CsRb4Cl5 (Immm) by DD-RSH-CAM+SOC → computed smallest direct gap 8.707 eV
RbS2Sc (P63/mmc) by HSE06 → computed smallest direct gap 3.747 eV
CdGa4Sb4Te (R3m), lattice parameters set to CdGa4Sb4Se values by r²SCANh → computed smallest direct gap 0.943 eV; vs experiment: unstrained CdGa4Sb4Te (alloy, F-43m): band gap = 0.8 eV (300 K, handbook value)
GeHfO3 (R3m) by vdW-DF-cx → computed smallest direct gap 3.552 eV
Cd4S7SeZn4 (P3m1) by MN15 → computed smallest direct gap 3.075 eV
AuCl2K (R-3m) by rSCAN → computed smallest direct gap 4.094 eV
Rb2PtF6 (rubidium hexafluoroplatinate(IV)) (P-3m1) by HSE06@PBE → computed smallest direct gap 4.828 eV
Lu2MgO6Si (I4/m) by LDA → computed smallest direct gap 3.875 eV
Cu2HgS4Si (Pc), under +3% shear between [001] and [010] by r²SCAN+SOC → computed smallest direct gap 1.017 eV
AgCuInSe4Tl (I-4) by B3LYP → computed smallest direct gap 0.375 eV
C2H8ZnN2O4Te2 (P21/c), at p = 8 GPa by DD-RSH-CAM → computed smallest direct gap 3.792 eV
Ba2GeSiN4 (I-4) by HSE06 → computed smallest direct gap 3.845 eV
fergusonite yttrium niobate (C2/c) by HSE06 → computed smallest direct gap 5.381 eV; vs experiment: band gap = 4.55 eV (monoclinic fergusonite, powder, UV-vis diffuse reflectance)
Cs2ZnCl4 (I4/mmm) by PBE0 → computed smallest direct gap 5.742 eV
InN6Sc5 (P4/mmm) by LDA (remark: doubtful: the gap is so narrow that the bands may be crossed or inverted) → computed smallest direct gap 0.054 eV
MgS6Se2Zn7 (P3m1) by HSE06 → computed smallest direct gap 2.739 eV, hole mass (harmonic mean over directions) 0.457 m_e